{"formula": "tetragonal Fe₃Li₈N₆", "sg": "P4̄m2", "xc": "r²SCAN", "net spin moment [μ_B/atom]": 0.00}
{"formula": "orthorhombic Al₃Mo", "sg": "Immm", "xc": "r²SCAN", "net spin moment [μ_B/atom]": 0.00}
{"formula": "cubic Cs₂F₆HgMg", "sg": "Fm3̄m", "xc": "r²SCAN", "net spin moment [μ_B/atom]": 0.00}
{"formula": "hexagonal N₂WZn", "sg": "P6₃mc", "xc": "r²SCAN", "net spin moment [μ_B/atom]": 0.00}
{"formula": "tetragonal AuPdZn₂", "sg": "I4/mmm", "xc": "GGA-PBE", "net spin moment [μ_B/atom]": 0.00}
{"formula": "hexagonal BFeNb", "sg": "P6̄2m", "xc": "r²SCAN", "net spin moment [μ_B/atom]": 0.12}
{"formula": "monoclinic AsTe₂Tl", "sg": "P2₁", "xc": "r²SCAN", "net spin moment [μ_B/atom]": 0.00}
{"formula": "hexagonal LaRh", "sg": "P6₃/mmc", "xc": "GGA-PBE", "net spin moment [μ_B/atom]": 0.00}
{"formula": "monoclinic Ba₂LaO₆Ta", "sg": "C2/m", "xc": "r²SCAN", "net spin moment [μ_B/atom]": 0.00}
{"formula": "tetragonal AlLi₃P₂", "sg": "P4₂/mcm", "xc": "HSE", "net spin moment [μ_B/atom]": 0.00}
{"formula": "D019 SnTi₃", "xc": "r²SCAN", "net spin moment [μ_B/atom]": 0.00}
{"formula": "ReP", "sg": "P213", "xc": "r²SCAN", "net spin moment [μ_B/atom]": 0.00}
{"formula": "hexagonal NdRu₃Si₂", "sg": "P6/mmm", "xc": "r²SCAN", "remark": "4f moments left out; the magnetic order is undecided", "net spin moment [μ_B/atom]": 0.00}
{"formula": "tetragonal AsLi₂NaS₄", "sg": "I4̄2m", "xc": "r²SCAN", "net spin moment [μ_B/atom]": 0.00}
{"formula": "hexagonal BaSi₂", "sg": "P6/mmm", "xc": "r²SCAN+rVV10", "net spin moment [μ_B/atom]": 0.00}
{"formula": "cubic Li₂O₃Sr₂", "sg": "I2₁3", "xc": "HSE", "net spin moment [μ_B/atom]": 0.00}
{"formula": "orthorhombic FLi₃MnO₃", "sg": "Pmmm", "xc": "r²SCAN+U", "net spin moment [μ_B/atom]": 0.00}
{"formula": "orthorhombic B₄CuNb₃", "sg": "Pmmm", "xc": "r²SCAN", "net spin moment [μ_B/atom]": 0.00}
{"formula": "karrooite (MgO₅Ti₂)", "sg": "Cmcm", "xc": "r²SCANh", "net spin moment [μ_B/atom]": 0.00}
{"formula": "rhombohedral Ba₆N₂Po₃", "sg": "R3̄c", "xc": "r²SCAN+rVV10", "net spin moment [μ_B/atom]": 0.00}
{"formula": "Ni2H", "sg": "P4/nmm", "xc": "r²SCAN", "net spin moment [μ_B/atom]": 0.26}
{"formula": "LiMgVF7", "sg": "P1", "xc": "r²SCAN+U", "remark": "the magnetic order is undecided", "net spin moment [μ_B/atom]": 0.10}
{"formula": "L10 CoPt", "sg": "P4/mmm", "xc": "GGA-PBE", "net spin moment [μ_B/atom]": 1.15, "expt.": "net moment = 1.2 μB/atom"}
{"formula": "tetragonal AsLiS₄Sr", "sg": "I4̄", "xc": "r²SCAN+rVV10", "net spin moment [μ_B/atom]": 0.00}